Cl₆GaNaPa (P3̄1c) by r2SCAN+rVV10 => average volume per atom 29.3 Å^3/atom
K3NaCu2As2 (Pm) by optB88-vdW => average volume per atom 26.3 Å^3/atom
CoGdPb₅ (P4/mmm) by SevenNet-l3i5 (machine-learned potential) => average volume per atom 26.9 Å^3/atom
Cu₂S₃Si (Cmc2₁) by MACE-MPA-0 (machine-learned potential) => average volume per atom 17.8 Å^3/atom
wolframite-type MgWO4 (P2/c) by BLYP => average volume per atom 11.6 Å^3/atom [lab value: volume 10.98 Å³/atom (diffraction)]
BaBiCoNiSb₂Zr₂ (P3m1) by r2SCAN => average volume per atom 24.4 Å^3/atom
Ga2HfTaN5 (Pmc21) by r2SCAN => average volume per atom 11.5 Å^3/atom
Hf₂SSe₂Ta₂Te₅ (Cm) by r2SCAN+rVV10 (remark: doubtful: the cells may differ in a second way, such as a distortion that only some of them made, so their differences needn't come from the stated change) => average volume per atom 26.8 Å^3/atom
In₂K₂O₆Ru (C2/m) by r2SCAN => average volume per atom 15.0 Å^3/atom
Ba3AgAu3 (Imm2) by r2SCAN => average volume per atom 32.1 Å^3/atom
K₂NpO₆Pt (I4/mmm) by r2SCAN => average volume per atom 16.0 Å^3/atom
GdRh₂Si₂ (I4/mmm) by r2SCAN => average volume per atom 16.4 Å^3/atom
CMgTi₂ (P6₃/mmc) by r2SCAN => average volume per atom 15.5 Å^3/atom
As₂In₅P₂Sb (P1), P1-type order, 67% pairs of dissimilar atoms by HSE06 => average volume per atom 28.4 Å^3/atom
CdHg₂S₄Zn (Cm), uniaxial strain ∥ [100]: -1.5% by PBEsol => average volume per atom 23.4 Å^3/atom
Cd₄Pd₁₃Pr₆ (Im3̄m) by r2SCAN => average volume per atom 20.7 Å^3/atom